DFT results

B1 BaS, at 1.5 GPa / LDA / mean electronic relative permittivity 5.248 / mean linear thermal expansion coefficient at 300 K 9.813 10⁻⁶/K / mean Grüneisen parameter at 300 K 1.294 / heat capacity at constant pressure at 300 K 48.32 J/(mol K) / entropy at 298.15 K 75.48 J/(mol K) / long-wavelength refractive index (mean over directions) 2.291; vs measured: BaS (Fm-3m) at ambient pressure: standard entropy = 78.2 J/(mol K) (298.15 K, evaluated compilation), refractive index = 2.16 (at 590 nm); BaS (cubic, Fm-3m) at ambient pressure: linear thermal expansion coefficient = 12 10⁻⁶/K (298 to 1273 K), heat capacity = 50 J/(mol K); BaS (rock-salt, Fm-3m) at ambient pressure: electronic permittivity = 4.64
Li2InGaTe4 in I-4 / PBEsol / mean electronic relative permittivity 7.460 / mean linear thermal expansion coefficient at 300 K 8.998 10⁻⁶/K / mean Grüneisen parameter at 300 K 0.593 / heat capacity at constant pressure at 300 K 187.68 J/(mol K) / entropy at 298.15 K 319.68 J/(mol K) / long-wavelength refractive index (mean over directions) 2.731
K2MgZnF6 in Fm-3m / PBEsol / mean electronic relative permittivity 2.216 / mean linear thermal expansion coefficient at 300 K 17.41 10⁻⁶/K / mean Grüneisen parameter at 300 K 1.430 / heat capacity at constant pressure at 300 K 225.6 J/(mol K) / entropy at 298.15 K 271.4 J/(mol K) / long-wavelength refractive index (mean over directions) 1.489
alpha-AlF3 / PBEsol / mean electronic relative permittivity 1.980 / mean linear thermal expansion coefficient at 300 K 20.30 10⁻⁶/K / thermal expansion coefficient across the c axis at 300 K 29.26 10⁻⁶/K / thermal expansion coefficient along the c axis at 300 K 2.395 10⁻⁶/K / mean Grüneisen parameter at 300 K 0.709 / heat capacity at constant pressure at 300 K 75.88 J/(mol K); vs measured: heat capacity = 75.006 J/(mol K) (298 K, from polynomial fit to data)
HgAlGaS4 in I-4 / PBEsol / mean electronic relative permittivity 6.505 / mean linear thermal expansion coefficient at 300 K 8.244 10⁻⁶/K / mean Grüneisen parameter at 300 K 0.617 / heat capacity at constant pressure at 300 K 155.47 J/(mol K) / entropy at 298.15 K 214.06 J/(mol K) / long-wavelength refractive index (mean over directions) 2.550
SrPb3F8 in Pm-3m / PBEsol / mean electronic relative permittivity 3.114 / mean linear thermal expansion coefficient at 300 K 22.90 10⁻⁶/K / mean Grüneisen parameter at 300 K 2.271 / heat capacity at constant pressure at 300 K 293.5 J/(mol K) / entropy at 298.15 K 410.9 J/(mol K) / long-wavelength refractive index (mean over directions) 1.765